According to SCAN+rVV10, Hf2ZrS4Te2 [P3m1, no. 156] (at 2 GPa) has an average DOS within approximately ±0.2 eV of the Fermi level of 0.235 states/eV per atom.

At the r²SCAN level, Rb2Li14Pb3O14 [Immm, no. 71] shows a K/μ of 1.76, a longitudinal speed of sound of 5.32 km s⁻¹, a vt of 3.03 km s⁻¹, a vm of 3.36 km s⁻¹, a θ_Debye of 447 K and a minimal lattice thermal conductivity (k_min) of 1.3 W/(m K).

According to r2SCAN+rVV10, PtSn2Bi2Se2 [C2/m, no. 12] has a density of states at the Fermi level of 0.42 per eV per atom.

At the AM05 level, a neutral O interstitial in Li6PO5Br [F-43m] (52-atom cell) shows a total spin magnetic moment of the cell of 2 μ_B and a maximum spin magnetic moment on a single atom of 1.151 μ_B.

According to r2SCAN with HSE06 band edges, C on O's site in Ag2Ti4O9 [C2/m] (site 4i at 0.48 0 0.14) has a number of unpaired electrons in the +4 charge state of 0.00, a number of unpaired electrons in the +2 charge state of 0.00, a number of unpaired electrons in the 0 charge state of 0.00, a number of unpaired electrons in the -1 charge state of 1 and a number of unpaired electrons in the -2 charge state of 0.00.

According to r2SCAN+rVV10, Sr3Th2ZrP6 [C2/m, no. 12] has an energy above the ground-state hull of 24 meV per atom, a cohesive energy of the solid of 5.36 eV per atom, a density of 5.35 g cm⁻³ and an E_form (SOC) of -1.543 eV per atom.

At the r²SCAN level, the Mössbauer hyperfine parameters of 155Gd in GdYAgIn [F-43m, no. 216] shows a Gd isomer shift relative to the SmPd3 source of 0.35 mm/s, a Mössbauer quadrupole coupling of gadolinium of 1.36 mm/s, a Vzz(Gd) of 3.10 ×10²¹ V/m² and an EFG asymmetry (Gd) of 0.00.

At the r2SCAN+rVV10 level, Im-3m Fe(111) on I4/mmm Bi2O2Te(101) shows a shortest film–substrate distance of 1.83 Å.

According to r²SCAN, CdInGaTe2S2 [P1] has a minimum optical phonon frequency ω_min at the Γ point (imaginary modes negative) of 57.74 cm^-1, a direction-averaged optical dielectric constant of 7.062 and a long-wavelength index of refraction (isotropic average) of 2.657.

According to r2SCAN+rVV10, Cs2SnCl4 [Fmm2, no. 42] has a formation energy of -1.87 eV per atom.

According to r²SCAN, Zr5CuIn4 [P4/mmm, no. 123] has a reflectivity (450 nm) of 45 %, a reflectivity (550 nm) of 47 %, a reflectivity (633 nm) of 47 % and a reflectivity (650 nm) of 48 %.

Experimentally, In0.8Ga0.2As (alloy, F-43m) has a highest zone-centre phonon of 250 cm⁻¹ (far-infrared reflectivity). According to r²SCAN, ordered In0.8Ga0.2As [Imm2, no. 44] (remark: without LO-TO splitting) has a highest-frequency Γ mode without LO–TO splitting of 245 cm^-1.

At the r²SCAN level, ZrNbGe2Sb2 [P4mm] (-3% biaxial strain in the (001) plane) shows a minimum optical phonon frequency ω_min at the Γ point (imaginary modes negative) of 109.5 cm^-1.

At the r²SCAN level, HfAg2 [P6/mmm] shows a cell volume per atom of 18.3 Å³ per atom.

According to r²SCAN, the Be–Zn complex (Be_Ga–Zn_Ga) in beta-Ga2O3 (remark: the host may rearrange around Be_Ga–Zn_Ga(+2); the host may rearrange around Be_Ga–Zn_Ga(+1)) has a (+2/+1) thermodynamic transition level above the valence band edge of -0.35 eV.

At the r2SCAN+U level, MgMnGeO4 [Imma, no. 74] shows a ⟨V_Bader⟩(Mg) of 5.5 Å³, a ⟨V_Bader⟩(Mn) of 9.4 Å³, a ⟨V_Bader⟩(Ge) of 6.4 Å³ and a ⟨V_Bader⟩(O) of 13.8 Å³.